bcc Ta: theory against experiment

Cohesive energy: measured: 8.089 eV per atom (sublimation energy) | calculated: PBE 8.13 eV/atom; r2SCAN 7.96 eV/atom; r2SCAN+rVV10 8.34 eV/atom
C11: measured: 264 GPa (bcc, single crystal); 267 GPa (bcc) | calculated: HSE06+D3 308 GPa; HSEsol 294 GPa; rev-vdW-DF2 272.5 GPa; rSCAN 271.1 GPa; PBE+rVV10L 272.4 GPa; SevenNet-0 (machine-learned potential) 227.3 GPa; LAK 247.8 GPa; PBE 265.6 GPa; CHGNet 0.3.0 (machine-learned potential) 225.4 GPa; LDA 305.2 GPa; HSE06 268.5 GPa; r2SCAN 274.2 GPa; r2SCAN+rVV10 280.5 GPa; PBEsol 288.2 GPa
Entropy at 300 K: measured: 9.9 cal/(mol K) (standard entropy, 298 K) | calculated: PBEsol 41.24 J/(K mol Ta); PET-OMAD-S (machine-learned potential) 43.29 J/(K mol Ta); PBE 41.97 J/(K mol Ta)
Poisson's ratio: measured: 0.35 (bcc, soft annealed); 0.342 (bcc) | calculated: vdW-DF3-opt2 0.358; HSE06 0.348; PBEsol 0.349; rev-vdW-DF2 0.351; HSE06+D3 0.337; optB88-vdW 0.354; optB86b-vdW 0.358; r2SCAN+rVV10 0.349; revPBE+D3 0.34; r2SCAN 0.352; LDA 0.354; MS2 0.354; OFR2 0.357; PBE 0.349
Plasma energy: measured: 7.2 eV (295 K, Drude fit) | calculated: PBEsol + spin-orbit coupling 8.9 eV; BEEF-vdW 8.607 eV; MS-B86bl 9.097 eV; PBE 8.725 eV; WC 8.894 eV; PW91 9.121 eV; PBEsol 9.091 eV; LDA 9.439 eV; r2SCAN 8.863 eV; MS-PBEl 9.153 eV; LAK 8.083 eV; r2SCAN, from the optical spectrum 8.85 eV; optB86b-vdW 8.919 eV; optB88-vdW 8.881 eV
Grüneisen parameter at 300 K: measured: 1.75 (from cV/beta extrapolated to 0 K); 1.69 (at normal volume (V/V0 = 1)) | calculated: PBE 1.827; PBEsol 1.763; PET-OMAD-S (machine-learned potential) 1.829; r2SCAN 1.69
Shear modulus: measured: 69 GPa (0 K); 68.8 GPa (polycrystal, ultrasonic interferometry with X-ray diffraction to 12 GPa) | calculated: rVV10 66.3 GPa; PBE 65.68 GPa; SevenNet-0 (machine-learned potential) 10.81 GPa; PBE+rVV10L 67.93 GPa; TPSS 77.32 GPa; MS2 67.5 GPa; revPBE 63.9 GPa; OFR2 65.6 GPa; BEEF-vdW 64.4 GPa; LDA 69.72 GPa; LAK 62.97 GPa; PBEsol 70.37 GPa; r2SCAN 66.4 GPa; HSE06 65.51 GPa
Volume: measured: 18.01 Å³/atom (diffraction) | calculated: optB86b-vdW 17.95 Å³/atom; N12-SX 18.62 Å³/atom; PBE0 18.12 Å³/atom; MS-B86bl 17.77 Å³/atom; BLYP 18.84 Å³/atom; HSE06+D3 17.25 Å³/atom; spline MEAM (force field) 18.35 Å³/atom; PBE 18.29 Å³/atom; PBEsol 17.68 Å³/atom; r2SCAN 18.1 Å³/atom; LDA 17.19 Å³/atom; PBE+rVV10L 18.14 Å³/atom; PBEsol+SOC 17.63 Å³/atom; vdW-DF2 19.08 Å³/atom
Density: measured: 16.6 g/cm³ (cubic) | calculated: r2SCAN+rVV10 16.8 g/cm³; PBE 16.43 g/cm³; LDA 17.37 g/cm³; PBEsol 17 g/cm³; r2SCAN+D4 16.71 g/cm³; r2SCAN 16.65 g/cm³
Melting point: measured: 2996 °C, or 3269 K (cubic); 2990 °C, or 3263 K (bcc); 3020 °C, or 3293 K (bcc); 3010 °C, or 3283 K | calculated: PBEsol 3007 K